Formula  Symmetry  System  expt.  Method  Remark  Result
Ni4Pd5  I4/mmm  -  -  DFT-PBEsol  -  current weighted mean free path at 300 K 36 nm; currents spin polarisation towards the majority 77 %
Ag2SiO5  I41/a  -  -  DFT (r2SCAN)  -  density 5.29 g/cm³; energy above competing phases 241 meV/atom; cohesive energy 4.05 eV/atom; states at Fermi level 0.16 per eV per atom
Pnma Sr2Si(100) deposited on R-3m BaSiF6(10-10)  -  -  -  r2SCAN+rVV10 with HSE06 band edges  -  valence offset (film less substrate) 8.12 eV; conduction offset (film less substrate) -1.41 eV
K3BS3  P21/c  -  -  r2SCAN+rVV10  -  field gradient Vzz (B) 2.31 ×10²¹ V/m²; field gradient's asymmetry (B) 0.07; quadrupole coupling size (B) 2.26 MHz; highest NQR line (B) 1.13 MHz
PbCdSn2S4  C2/m  -  -  PET-MAD-S 1.6 (machine-learned potential)  -  formation energy -0.6 eV per atom
spinel cadmium thiochromite  Fd-3m  -  -  HSE06+D3  D3 may have made this false  formation energy -1.1 eV per atom
intermetallic Sc3Au  Pnma  -  -  DFT (r2SCAN)  -  states at the Fermi level 0.25 per eV per atom
YGe2TaO8  I-4m2  -  -  DFT (r2SCAN)  -  mean electron effective mass 2.20 electron masses
HoPO4  I41/amd  -  formation enthalpy -1972 kJ/mol, or -3.406 eV/atom (powder, 298.15 K, oxide-melt solution calorimetry)  r2SCAN+D3  -  formation energy -3.4 eV per atom
Ba4SbAsBr2  P2/m  -  -  r2SCAN + spin-orbit coupling  -  valence spin splitting 0.00 meV; valence spin splitting coefficient α 0.00 eV Å; conduction spin splitting 0.00 meV; conduction spin splitting coefficient α 0.00 eV Å
MgS1−xTex (x = 0.8125)–CdTe heterointerface on a (001) CdTe substrate  -  -  -  HSE06 + spin-orbit coupling  -  electron barrier from the first layer into the second -0.821 eV; hole barrier from the first layer into the second -0.589 eV; calculated first layer's gap 2.677 eV; calculated second layer's gap 1.266 eV
bismuth magnesium oxide (Bi2Mg4O9)  P-3c1  (10-13) facet  -  DFT (r2SCAN)  -  surface energy 1.4 J/m²